CeNpSbN₂ in I4mm, No. 107 | r²SCAN | μ_0M_s: 0.32 T | spin polarization of the density of states at the Fermi level: 55 %
CrMnCo2 in P4/mmm | r²SCAN | μ_0M_s: 1.79 T | spin polarization of the density of states at the Fermi level: 91 %
IrV₂Se₆ in P1̄, No. 2 | r2SCAN+rVV10 | μ_0M_s: 0.090 T | spin polarization of the density of states at the Fermi level: -20 %
CeCuOSe in P4/nmm, No. 129 | r²SCAN | μ_0M_s: 0.16 T
Mn₆CoIr in Amm2, No. 38 | r²SCAN | μ_0M_s: 0.93 T | spin polarization of the density of states at the Fermi level: 8 %
LaPu2O6 in Cm | r2SCAN+U | μ_0M_s: 0.66 T
Eu₃Sc₂Sb₃O₁₄ in Cm, No. 8 | r²SCAN | μ_0M_s: 0.81 T | spin polarization of the density of states at the Fermi level: 98 %
Ba₂CuTi₂F₁₄ in C2/c, No. 15 | r2SCAN+U | μ_0M_s: 0.042 T
calcium iridate (CaIrO₃) in R3̄c, No. 167 | r²SCAN | μ_0M_s: 0.20 T | spin polarization of the density of states at the Fermi level: -97 %; vs experimental value: CaIrO3 (Cmcm): saturation moment per atom 0.008 μB (polycrystal, 5 K, SQUID magnetometry)
TlSr₂PuBr₈ in P2/m, No. 10 | r2SCAN+U | μ_0M_s: 0.13 T
Tl₃Mg₂VF₉ in P3̄m1, No. 164 | r2SCAN+U | μ_0M_s: 0.17 T
LaMn7O12 in Im-3 | r²SCAN | μ_0M_s: 1.57 T | spin polarization of the density of states at the Fermi level: 100 %; vs experimental value: LaMn7O12 (C2/m): net moment 0.2 μB/atom (a remanent moment, at a low temperature, by magnetisation measurements, on a polycrystal)